First-principles data

compound & symmetry & system & theory & result & experiment \\
\hline
PtF4 (platinum tetrafluoride) & I4_1md, tetragonal & uniaxial [110] strain of +1.5% & PBEsol & lattice parameter along the a axis 6.655 angstrom; c-axis length 5.805 angstrom; volumetric mass density 7.007 g/cm^3; mean nearest-neighbour (NN) spacing 1.909 angstrom; smallest first-neighbour distance of fluorine 1.869 angstrom; longest F bond length in the first coordination shell 2.039 angstrom & unstrained PtF4 (Fdd2): density = 7.08 g/cm³ \\
VS2H & R3m, rhombohedral & uniaxial [1-100] strain of +2% & HSE06+D3 & lattice parameter along the a axis 3.132 angstrom; c-axis length 18.90 angstrom; volumetric mass density 3.649 g/cm^3; mean nearest-neighbour (NN) spacing 2.071 angstrom; smallest first-neighbour distance of vanadium 1.785 angstrom; longest V bond length in the first coordination shell 1.819 angstrom & - \\
rhombohedral LAO & R-3c, rhombohedral & - & optB88-vdW & lattice parameter along the a axis 5.393 angstrom; c-axis length 13.155 angstrom & a = 3.78 Å (perovskite) \\
Ba2OTe & P4/nmm, tetragonal & under biaxial strain of -1% in the (001) plane & HSE06 & lattice parameter along the a axis 5.008 angstrom; c-axis length 10.08 angstrom; volumetric mass density 5.491 g/cm^3; mean nearest-neighbour (NN) spacing 2.775 angstrom; smallest first-neighbour distance of barium 2.441 angstrom; longest Ba bond length in the first coordination shell 2.662 angstrom & unstrained Ba2OTe (P4/nmm): a = 5.034, c = 9.944 Å (single crystal, 200 K, single-crystal X-ray diffraction) \\